DFT results

CuHf$_2$O$_5$ in #14
functional: r²SCAN
theoretical direct gap E$_g$^dir: 1.26 eV

NaGeTaO5 in C2/c
functional: r²SCAN
electron Fröhlich coupling constant: 3.14
polaron binding energy for electrons: 211 meV
m*$_{pol}$ (electron): 1.5 m_e
hole–LO-phonon Fröhlich coupling α$_h$: 9.00
mean longitudinal optical phonon energy: 64 meV

La6AsP3 in Cm
functional: r²SCAN
formation enthalpy: -1.42 eV/atom

Au2MnSn in P4/mmm
functional: r²SCAN
plasma frequency: 6.09 eV
v$_F$,rms: 9.59 ×10⁵ m/s
ρ·λ: 13.5 ×10⁻¹⁶ Ω m²
minimum plasma frequency: 5.54 eV
highest plasma frequency ω$_p$ in any direction: 6.35 eV
best-axis ρλ: 12.6 ×10⁻¹⁶ Ω m²

MnNi₂AgN in P4/mmm
functional: r²SCAN
bare intraband plasma frequency ħω_p: 2.20 eV
minimum Drude plasma frequency over polarization directions: 2.05 eV
opaque-surface solar absorptance α$_{sol}$: 49 %
daylight transmission at 10 nm thickness: 32 %
spectral extent of optical hyperbolicity: 0.00 eV
⟨ε$_2$^inter⟩ (800–2500 nm): 29

Fe$_3$Ni$_2$ in #123
functional: r²SCAN+rVV10
width of the spectral range with hyperbolic behavior: 0.00 eV
C*: 4
CIE L*: 83
redness (a*): -2
b*: 4
lowest of the three principal plasma energies: 6.01 eV

CoVO$_4$ in #65, ε$_{biax}$ = +2% in the (100) plane
functional: r²SCAN
average volume per atom: 9.4 Å³ per atom

Cu4TeSe2S in I-4
functional: r²SCAN
K$_0$: 77 GPa

VCu in #123, same cell size and shape as VRh
functional: GGA-PBEsol
K$_0$: 128 GPa

K$_2$ZnS$_2$ in #72
functional: HSE
theoretical bandgap: 3.91 eV
experimental value: optical gap 3.9 eV (powder, diffuse reflectance)

NaBa$_3$TaO$_6$ in #167
functional: r²SCAN
electric field gradient V$_{zz}$ at Na: -1.69 ×10²¹ V/m²
EFG asymmetry (Na): 0.00
Na NQCC (absolute value): 4.25 MHz
highest NQR transition frequency for Na: 2.12 MHz
electric field gradient V$_{zz}$ at Ba: -12.4 ×10²¹ V/m²
EFG asymmetry (Ba): 0.59

Rb$_4$La$_3$PuSe$_8$ in #166
functional: r²SCAN+rVV10
average electron effective mass: 12.00 m_e

GaAs$_3$O$_9$ in #9
functional: r²SCAN shifted to the HSE06 gap
energy at which direct absorption first reaches 1 per micrometre: 5.16 eV
theoretical offset of the absorption onset above the band gap: 0.55 eV
energy at which direct absorption first reaches 10 per micrometre: 5.79 eV
589 nm absorption coefficient due to k-conserving transitions: 0.00 per μm
η$_{max}$ of an ideal 0.5 μm thick solar cell (direct transitions only): 0.0 %

Ni$_4$PdN in #15
functional: r²SCAN
net spin moment: 0.00 μB/atom

MgSnSi$_2$O$_6$, freestanding sheet, bilayer, 0° twist, Sn atop Mg
functional: HSE06+D3
unit-cell edge length a: 4.743 angstrom
mean NN distance: 1.822 angstrom
height difference Δz between the highest and lowest atoms: 10.21 angstrom
vertical separation of the two layer centers: 6.629 angstrom

Rb3K3CrCl8 in C2/m
functional: r²SCAN+U+rVV10
electron effective mass m$_e$* along the b direction: 5.3 m_e
electron effective mass along c: 8.5 m_e

Ba$_2$RuAlO$_6$ in #225, [110]–[001] shear strain: +4.5%
functional: HSE12
remark: not the ground state
net spin moment: 0.30 μB/atom

2H-AgCoO$_2$
functional: r²SCAN+U shifted to the HSE06 gap
refractive index n (λ → ∞): 2.67
electronic contribution to the dielectric constant: 7.14
RI at 589 nm: 2.87
long-wavelength refractive-index anisotropy: 0.125
Δn(589 nm): 0.147
ν$_d$: 11

Sc$_4$CTe$_2$S in #10
functional: r²SCAN
remark: metallic, and in good metals electrons carry most of the heat
Pugh's ratio B/G: 1.45
longitudinal speed of sound: 5.91 km/s
v$_t$: 3.54 km/s
average speed of sound: 3.92 km/s
θ$_D$: 431 K
minimum lattice thermal conductivity κ$_{min}$: 0.98 W/mK

Tl$_3$Fe$_2$S$_4$ in #62
functional: r²SCAN
distance to the convex hull: 0.0 meV per atom
energy of cohesion: 3.60 eV/atom
density: 6.26 g cm⁻³
formation energy with SOC: -0.507 eV/atom

HfReSi in #189, (20$\bar{2}$1) facet
functional: r²SCAN
surface energy γ: 2.88 J m-2

PbSe$_2$ in #140, (1 0 0) facet, 12.8-Å-thick slab
functional: HISS+SOC
theoretical direct gap E$_g$,dir: 0.945 eV

Ge$_5$SiN$_8$ in #216, ε$_{biax}$ = +1.5% in the (111) plane
functional: r²SCAN
lowest q = 0 optical phonon frequency ν$_{opt}$ (minus sign if imaginary): 144.1 cm^-1
mean κ$_{lat}$ (T = 300 K): 35.48 W/mK
lattice thermal conductivity perpendicular to the c axis at room temperature: 34.64 W/mK
c-axis component of the lattice thermal conductivity tensor at room temperature: 37.15 W/mK
mean κ$_{lat}$ of the monoisotopic crystal at room temperature: 37.23 W/mK

rock-salt CaO in Fm-3m
functional: r²SCAN
scattering efficiency of the strongest Raman line: 0 ×10⁻⁹ per cm per sr
differential Raman cross section per unit volume summed over all lines: 0 ×10⁻⁹ per cm per sr
average electronic contribution to the dielectric constant: 3.52
experimental value: electronic permittivity 3.28 (NaCl type)